Calculations on hexagonal YZrNi₂Si₂ (P6₃/mmc) with the RPA on formation and cohesion (on r2SCAN's orbitals) yield an E_coh (RPA) of 5.41 eV per atom. With the RPA on formation and cohesion (on r2SCAN's orbitals), we obtain for hexagonal Mn₃N (P6₃22) an E_coh (RPA) of 3.27 eV per atom. Calculations on trigonal Ba₃Si₆O₉N₄ (P3) with the RPA on formation and cohesion (on r2SCAN's orbitals) yield an E_coh (RPA) of 5.97 eV per atom and a ΔE_f^RPA of -2.64 eV per atom. Calculations on hexagonal Mg₅Pd (P-62m) with the RPA on formation and cohesion (on r2SCAN's orbitals) yield an E_coh (RPA) of 1.95 eV per atom and a ΔE_f^RPA of -0.22 eV per atom. With the RPA on formation and cohesion (on r2SCAN's orbitals), we obtain for orthorhombic SrHfO₃ (Pnma) an E_coh (RPA) of 6.71 eV per atom and a ΔE_f^RPA of -3.66 eV per atom. In experiments on it, the formation enthalpy is -1784 kJ/mol (298 K, Kubaschewski's thermochemical tables). Calculations on Ni3Sn-type Ti₃In with the RPA on formation and cohesion (on r2SCAN's orbitals) yield an E_coh (RPA) of 4.24 eV per atom. With the RPA on formation and cohesion (on r2SCAN's orbitals), we obtain for tetragonal Li₂BaP₂ (I4/mmm) an E_coh (RPA) of 3.27 eV per atom and a ΔE_f^RPA of -1.00 eV per atom. With the RPA on formation and cohesion (on r2SCAN's orbitals), we obtain for tetragonal Zr₂RhAu₃ (P4mm) an E_coh (RPA) of 5.23 eV per atom. Calculations on orthorhombic Sr₂Ga₃ (Cmcm) with the RPA on formation and cohesion (on r2SCAN's orbitals) yield an E_coh (RPA) of 2.75 eV per atom and a ΔE_f^RPA of -0.499 eV per atom.